With r²SCAN, we obtain for Mg₂N₃Ta in Cmc2₁ an elastic constant (C11) of 229 GPa, an elastic constant (C12) of 94.3 GPa, an elastic constant (C13) of 96.2 GPa, an elastic constant (C22) of 229 GPa, an elastic constant (C23) of 111 GPa and an elastic constant (C33) of 143 GPa. Calculations on the (0001) surface of Fr2ThI6 in P-3m1 (13.7 Å film) with r2SCAN+D3(BJ)-ATM yield a calculated band gap of 3.54 eV. Calculations on CaNi₂O₇Sn₂ in I4/mmm with GGA-PBEsol (remark: not the ground state) yield an elastic constant C13 of 86.24 GPa, an elastic constant C33 of 243.8 GPa, an elastic constant C44 of 39.83 GPa, a largest spin moment on one atom of 1.466 μB, a Poisson's ratio (Hill average) of 0.333 and a longitudinal speed of sound in a polycrystal of 6.226 km/s. Calculations on a neutral Al-on-Ta antisite in TaIrCoAl in P4mm (32-atom cell) with AM05 yield a density of states within about 0.4 eV of the Fermi level of 0.641 states/eV per atom. Calculations on Pd₃Te₈ in R3̄ with r²SCAN yield a shear modulus of 29 GPa and a Young's modulus of 76 GPa. With r²SCAN, we obtain for Li₇NbO₆ in R3 (remark: signs depend on the cell's orientation) a piezoelectric stress coefficient (e11) of 0.33 C/m², a piezoelectric stress coefficient (e14) of 0.07 C/m², a piezoelectric stress coefficient (e15) of -0.28 C/m², a piezoelectric stress coefficient (e22) of -0.45 C/m², a piezoelectric stress coefficient (e31) of -0.05 C/m² and a piezoelectric stress coefficient (e33) of -0.01 C/m². With r2SCAN+rVV10, we obtain for Ba₂Bi₂PSc₂ in I4/mmm an interband ε2 (3 eV) of 11 and an interband ε2 (5 eV) of 7.0. With r2SCAN+U, we obtain for Ag₃CrF₆ in R3̄c a shear modulus of 6.9 GPa, a Young's modulus of 19.5 GPa, a Poisson ratio of 0.42, a density of 5.60 g/cm³, a hydrostatic bulk modulus of 32.3 GPa and a universal anisotropy index of 3.1. With r²SCAN, we obtain for a (110) slab of Pd₂PrSi in Pnma a surface energy of 1.23 J/m2. With LDA, we obtain for Bi₂CsLi₄Rb in Pmm2 an elastic Debye temperature of 167.0 K. Calculations on Bi₂SZr₈ in C2/m with r²SCAN yield a field gradient Vzz (Bi) of -11.3 ×10²¹ V/m², a field gradient's asymmetry (Bi) of 0.09, a quadrupole coupling size (Bi) of 115 MHz, a highest NQR line (Bi) of 19.2 MHz, a field gradient Vzz (S) of -1.86 ×10²¹ V/m² and a field gradient's asymmetry (S) of 0.08. Calculations on RbHf5Zr2N8 in P-6m2 with r²SCAN yield a density of 10.36 g/cm³, an energy above competing phases of 30 meV/atom, a cohesive energy of 6.92 eV/atom and a states at Fermi level of 0.17 per eV per atom. Calculations on CrLiO₂ in Cmcm with rigid-ion Morse (force field) (remark: doubtful) yield a volume of 9.2 Å³/atom. As measured, CrLiO2 (R-3m) has a volume of 8.76 Å³/atom (diffraction). Calculations on Nb2RhAl3 in P63/mmc with r²SCAN yield a permittivity at 633 nm (ε1) of 0.22 and a permittivity at 633 nm (ε2) of 20. Calculations on C₄HfSiV₂ in P3m1 with SevenNet-l3i5 (machine-learned potential) (remark: doubtful: it relaxed to a cell whose proportions differ from the given one's by over 8%) yield a formation energy of -0.03 eV/atom. Calculations on CoPdTe₄ in P2/m with r2SCAN+rVV10 yield a shear modulus of 26.8 GPa, a Young's modulus of 69.4 GPa, a Poisson ratio of 0.29, a density of 7.94 g/cm³, a hydrostatic bulk modulus of 50.1 GPa and a universal anisotropy index of 1.5. With r²SCAN, we obtain for Na substituting for Zn in LiNbO3-type ZnGeO3 in R3c (1 in 8) (remark: doubtful: the moment doesn't fit the electron count, so bands are partly filled on this k-mesh) a net spin moment of the cell of 0.838 μB and a largest spin moment on one atom of 0.060 μB. Calculations on Cr₂Mo₃V₂ in C2/m with r²SCAN yield an elastic constant (C44) of 89.7 GPa, an elastic constant (C55) of 111 GPa, an elastic constant (C66) of 97.3 GPa, an elastic constant (C15) of -15.5 GPa, an elastic constant (C25) of 10.4 GPa and an elastic constant (C35) of 29.1 GPa. Calculations on ScNi2Si3 in I4/mmm with r²SCAN yield a shear modulus of 84 GPa and a Young's modulus of 212 GPa. With PBEsol+U, we obtain for CaCuO₂ in Cmmm a static dielectric constant of 17.6. With r²SCAN, we obtain for monoclinic O₆WY₂ (at 300 K) a cubic forces at classical thermal displacements percent of harmonic of 13, a four phonon percent of heat carrying phonons scattering of 3 and a tunnelling percent of conductivity of 11. With SOGGA11, we obtain for AsTa in I4₁md a lowest optical phonon at the zone centre (negative if imaginary) of 115.8 cm⁻¹. With r²SCAN, we obtain for AgF₆SrZn in C2/c an electron mass (along b) of 45 m_e. With r²SCAN, we obtain for BaGa₂Zn₂ in P4/nmm a bulk modulus of 53 GPa.